tetragonal AlIn2P2As (space group I-4m2, no. 119)
functional: DFT-PBEsol
transverse wave speed cT in a polycrystalline solid: 2.740 km/s
Debye temperature from elastic wave velocities: 313.7 K

tetragonal ZrAl (space group P4/mmm, no. 123)
functional: DFT-PBEsol
transverse wave speed cT in a polycrystalline solid: 3.354 km/s
Debye temperature from elastic wave velocities: 418.3 K

cubic Ir3RhAl4 (space group Im-3m, no. 229)
functional: PET-OMAD-S (machine-learned potential)
transverse wave speed cT in a polycrystalline solid: 2.999 km/s
Debye temperature from elastic wave velocities: 420.2 K

trigonal BAl2P2As (space group P3m1, no. 156)
functional: DFT-PBEsol
transverse wave speed cT in a polycrystalline solid: 4.227 km/s
Debye temperature from elastic wave velocities: 531.4 K

fcc copper
functional: DFT-PBEsol
transverse wave speed cT in a polycrystalline solid: 2.521 km/s
Debye temperature from elastic wave velocities: 375.2 K
experimental value: transverse speed of sound 2.26 km/s (polycrystal, 293 K), Debye temperature 315 K (3-layer polytype, calorimetric, Debye curve matched to heat capacity at half of 3R)

hexagonal ordered Hf0.75Ti0.25B2 (space group P6/mmm, no. 191)
functional: DFT-PBEsol
transverse wave speed cT in a polycrystalline solid: 5.114 km/s
Debye temperature from elastic wave velocities: 790.2 K

cubic ordered Na0.5Li1.5S (space group Pn-3m, no. 224)
functional: PET-OMAD-S (machine-learned potential)
transverse wave speed cT in a polycrystalline solid: 2.998 km/s
Debye temperature from elastic wave velocities: 384.6 K

C49 TiSi2 (space group Cmcm)
functional: DFT-PBEsol
transverse wave speed cT in a polycrystalline solid: 5.308 km/s
Debye temperature from elastic wave velocities: 723.5 K
experimental value: TiSi2 (Fddd): transverse speed of sound 5.34 km/s (at room temperature, from the elastic constants, on a single crystal), Debye temperature 662 K (single crystal, calorimetric, T^3 term of the specific heat)